Within r2SCAN meta-GGA, a neutral missing In atom (site 2 of 2) in In2NAs [Pmc2_1] (calculated in a cell of 32 atoms) is found to have a maximum host-atom displacement Δr_max of 0.631 Å. Within r2SCAN meta-GGA, LuMgSn2 [P4/nmm] is found to have a V/N of 24.1 Å^3/atom. Ca2Pd5Zn2Ga [P4/mbm] was studied in r2SCAN meta-GGA, where its interband part of Im ε(ω) at a photon energy of 3 eV equals 7.9 and its interband part of Im ε(ω) at a photon energy of 5 eV equals 6.2. Within r2SCAN+rVV10 with HSE06 band edges, Te vacancy in MgGeTe2 [R-3m] (remark: further charges may be stable) is found to have a (0/+2) CTL above the VBM of 0.46 eV and a (0/+2) CTL below the CBM of 0.17 eV. Ba2MnS3 [Pnma] (absolute temperature 300 K) was studied in r2SCAN+rVV10, where its median mean free path of heat-carrying phonons equals 42 nm, its median group velocity of heat-carrying phonons equals 2.2 km/s and its median relaxation time of heat-carrying phonons equals 15 ps. Cs2Ge2BrCl5 [Cm] was studied in r2SCAN meta-GGA, where its lowest q = 0 optical phonon frequency ν_opt (minus sign if imaginary) equals -119.0 1/cm, its average high-frequency dielectric constant equals 3.477 and its long-wavelength index of refraction (isotropic average) equals 1.865. Within r2SCAN+U, the O 1s core level of B-phase vanadium dioxide is found to have an electron binding energy with the Fermi level taken as zero of 529.19 eV. Within r2SCAN meta-GGA, La4Co4Ga [C2/m] is found to have a worst-axis ρ0λ of 45.5 ×10⁻¹⁶ Ω m². Within r2SCAN meta-GGA, CuZn2F6 [P2_1/c] is found to have a highest phonon frequency ω_max of 539 1/cm, a highest LO phonon frequency at Γ of 539 1/cm, a mean phonon frequency of 258 1/cm, a Debye temperature from the first moment of the phonon density of states of 496 K, a maximum phonon gap width Δω_max of 0 1/cm and a vibrational zero-point energy of 48.0 meV/atom. Within r2SCAN with spin–orbit coupling, Zn4MnSe5 [I-4] is found to have a magnetic anisotropy constant K of 0.015 MJ/m³ and an E_MCA of 0.021 meV per magnetic atom. Within HSE06 with spin–orbit coupling, holes in Mg3Si4O10(OH)2 [P-1] (remark: The holes are so heavy that they may hop rather than move in bands, which the calculation assumes) is found to have a thermopower at 900 K for a doping level of 1e+18 cm⁻³ of 866 μV K⁻¹, a thermopower at 900 K for a doping level of 1e+19 cm⁻³ of 668 μV K⁻¹, a thermopower at 900 K for a doping level of 1e+20 cm⁻³ of 469 μV K⁻¹ and a thermopower at 900 K for a doping level of 1e+21 cm⁻³ of 271 μV K⁻¹. Sm2O2Te [I4/mmm] was studied in r2SCAN meta-GGA, where its average phonon frequency of the Sm atoms equals 135 1/cm, its average phonon frequency of the O atoms equals 420 1/cm and its average phonon frequency of the Te atoms equals 84 1/cm. Within r2SCAN+rVV10, Ba3PbTe4 [Pmmm] is found to have a ⟨q_Bader⟩(Ba) of 1.40 e, a ⟨q_Bader⟩(Pb) of 0.83 e and a ⟨q_Bader⟩(Te) of -1.26 e. Within r2SCAN meta-GGA, ScRu4B4 [I4_1/acd] is found to have a ⟨q_Bader⟩(Sc) of 1.70 e, a ⟨q_Bader⟩(Ru) of -0.20 e and a ⟨q_Bader⟩(B) of -0.22 e. Within r2SCAN with spin–orbit coupling, electrons in AgCuIn2Se4 [I-4] (remark: The undoped crystal's own electrons and holes change the coefficient by 10 μV/K or more up to 10¹⁸ per cm³ at 600 K and up to 10¹⁹ at 900 K, and the second set's often at heavier doping and lower temperature too. Those values hang on the gap, and on giving electrons and holes the same relaxation time. r2SCAN usually makes a gap too narrow. HSE06 gives these bands a gap of 0.77 eV) is found to have a peak τ-scaled power factor σS²/τ at 300 K of 0.62 ×10¹⁰ W/(m K² s), a peak τ-scaled power factor σS²/τ at 600 K of 2.1 ×10¹⁰ W/(m K² s) and a peak τ-scaled power factor σS²/τ at 900 K of 4.4 ×10¹⁰ W/(m K² s). Within r2SCAN meta-GGA, Ba2Sr3Zn7 [P-62m] is found to have a magnetization M of 0.04 Bohr magnetons per atom. Within r2SCAN meta-GGA, calcium selenite [Pnma] is found to have a Vzz(Ca) of -1.50 ×10²¹ V/m², an electric field gradient asymmetry η at the calcium nucleus of 0.40, a magnitude of e²qQ/h at the Ca site of 1.48 MHz, a highest Ca NQR frequency of 0.312 MHz, a Vzz(Se) of -36.0 ×10²¹ V/m² and an electric field gradient asymmetry η at the selenium nucleus of 0.07. Substitutional Sb on the Pb site in scrutinyite (lead dioxide) (substituted fraction x = 1/8) was studied in r2SCAN+rVV10, where its substitution energy equals -2.62 eV. Within HSE06 hybrid DFT, Sr3Ge2O7 [I4/mmm] is found to have an ε_inf of 3.73, a refractive index n of 1.93, a birefringence of 0.009, a below-gap reflectance of 0.101 and an electronic part of the polarisability (αel) of 16.6 Å³ per formula unit. Within r2SCAN meta-GGA, In3AsSb2 [Imm2] is found to have a lowest q = 0 optical phonon frequency ν_opt (minus sign if imaginary) of 43.31 1/cm, a κl,avg (300 K) of 12.20 W m⁻¹ K⁻¹ and a mean κ_lat of the monoisotopic crystal at T = 300 K of 12.24 W m⁻¹ K⁻¹. scandium aluminate perovskite was studied in GGA-PBE, where its a equals 5.258 Å, its b-axis length equals 7.302 Å and its lattice parameter c equals 4.967 Å. Experimentally, it has a = 5.231, b = 7.2, c = 4.936 Å (293 K, diffraction, on the paper's own axes). Within r2SCAN shifted to the HSE06 gap, NaCaLaF6 [P3] is found to have a n∞ of 1.50, an ε_inf of 2.24, a 589 nm refractive index of 1.50, a long-wavelength birefringence of 0.006, a Δn(589 nm) of 0.006 and a reciprocal dispersive power of 100. Sc3RhIr2 [P4/mmm] was studied in r2SCAN meta-GGA, where its scandium 3d occupation number per atom equals 1.8, its occupied Sc 3d band center relative to the Fermi level equals -3.01 eV, its rhodium 4d occupation number per atom equals 8.4, its occupied Rh 4d band center relative to the Fermi level equals -2.96 eV, its iridium 5d occupation number per atom equals 8.1 and its occupied Ir 5d band center relative to the Fermi level equals -3.23 eV. Within GGA-PBEsol, CrMn2Ni [Fm-3m] (remark: doubtful) is found to have a V/N of 11.2 Å^3/atom. Within r2SCAN meta-GGA, yttrium [Fmm2] is found to have a density of electronic states at εF of 1.10 per eV per atom. LaYRu2Zn [Imm2] was studied in r2SCAN meta-GGA, where its bulk modulus B equals 100 GPa. Within HSE06 hybrid DFT, substitutional Sr on the Hf site in glassy HfSiO4 (remark: this method missed its lab check; a learned potential made the glass) is found to have a trap level σ over sites (vertical transition -1 → -2, energies from Ev) of 0.27 eV. Holes in yttrium oxyorthogermanate [P2_1/c] was studied in HSE06 with spin–orbit coupling, where its thermopower at 900 K for a doping level of 1e+18 cm⁻³ equals 787 μV K⁻¹, its thermopower at 900 K for a doping level of 1e+19 cm⁻³ equals 588 μV K⁻¹, its thermopower at 900 K for a doping level of 1e+20 cm⁻³ equals 390 μV K⁻¹ and its thermopower at 900 K for a doping level of 1e+21 cm⁻³ equals 190 μV K⁻¹. Within GGA-PBEsol, Cu4Co8Sn3Si [R-3m] (at a pressure of 2 GPa) is found to have an a of 4.062 Å, a lattice parameter c of 39.97 Å, a crystallographic density Dx of 9.679 g/cm^3, a mean nearest-neighbour distance of 2.416 Å, a minimum first-shell distance around Sn of 2.499 Å and a first-shell Sn bond distance (max.) of 2.887 Å. Within r2SCAN meta-GGA, NbV2Pt [P4_2/mmc] is found to have a closest V–V contact distance of 2.45 Å, a closest Nb–Nb contact distance of 2.51 Å and a minimum vanadium–platinum bond distance d_min of 2.75 Å. Within r2SCAN meta-GGA, Ca5Pu3N8 [R-3m] is found to have a magnetization M of 0.62 Bohr magnetons per atom. Within r2SCAN meta-GGA, K3Tl3ZnF8 [R-3m] is found to have a Vzz(Zn) of 0.151 ×10²¹ V/m², an electric field gradient asymmetry η at the zinc nucleus of 0.00, a magnitude of e²qQ/h at the Zn site of 0.447 MHz and a highest Zn NQR frequency of 0.134 MHz.